DFT results

At the DFT (PBE) level, NaRb<sub>3</sub>O<sub>2</sub> in Ibam shows a density ρ of 3.72 g/cc and a cohesive energy per atom of 2.55 eV/atom.
According to an optimally tuned hybrid with spin-orbit coupling, palladium selenite in C2/m has a calculated bandgap energy of 2.6 eV. Measurements on PdSeO3 (P21/m) find an optical gap of 2.71 eV (nanostructure, 2 layers, UV-vis absorption).
At the r2SCAN meta-GGA level, Lu3In3GeF22 in R-3 shows a density ρ of 4.99 g/cc, a signed distance to the hull of all other phases (positive above) of 29 meV/atom and a cohesive energy per atom of 4.87 eV/atom.
According to r²SCAN+U fit to orders, potassium tetrafluoronickelate in I4/mmm has a magnon bandwidth from energy mapping of 49 meV, a Curie–Weiss temperature Θ<sub>CW</sub> from exchange parameters fitted to magnetic orderings of -199 K, a spin-wave velocity v<sub>sw</sub> from exchange constants fitted to different magnetic orders of 21.3 km s⁻¹ and a Néel temperature in the mean-field approximation from a fit to the energies of magnetic configurations of 192 K.
According to rev-vdW-DF2, MoW<sub>3</sub>Se<sub>8</sub> in P-6m2 has an electron effective mass of 0.54 mₑ.
According to r2SCAN meta-GGA, cobalt sulphate in Cmcm has a formation energy of -1.4 eV/atom. Experimentally, CoSO4 (Cmcm) has a formation enthalpy of -888 kJ/mol (powder, 298.15 K, calorimetry).
At the DFT (PBEsol) level, SnSiC2 in P-4m2 (+1% biaxial strain in the (100) plane, other dimensions held) shows a total (electronic + ionic) dielectric constant of 13.
According to r²SCAN+D4, C<sub>2</sub>HNBr<sub>3</sub> in P-1 has a density ρ of 3.20 g/cc and a signed distance to the hull of all other phases (positive above) of 218 meV/atom.
According to r²SCAN+rVV10, 2H-molybdenum diselenide has a density ρ of 6.81 g/cc, a signed distance to the hull of all other phases (positive above) of -241 meV/atom and a cohesive energy per atom of 4.56 eV/atom. When it is measured, the density is 6.9 g/cm³ (2H) and the cohesive energy is 4.55 eV per atom (heats of formation).
At the DFT-LDA level, MgKSb in P4/nmm (-4.5% (001) biaxial strain, out-of-plane dimension fixed) shows a total (electronic + ionic) dielectric constant of 11.
According to rVV10, cinnabar-type mercuric telluride has a density ρ of 8.31 g/cc. Measurements on HgTe (F-43m) find a density of 8.17 g/cm³.
According to DFT (PBEsol), GaInBN<sub>3</sub> in Imm2 has an electron effective mass of 0.18 mₑ.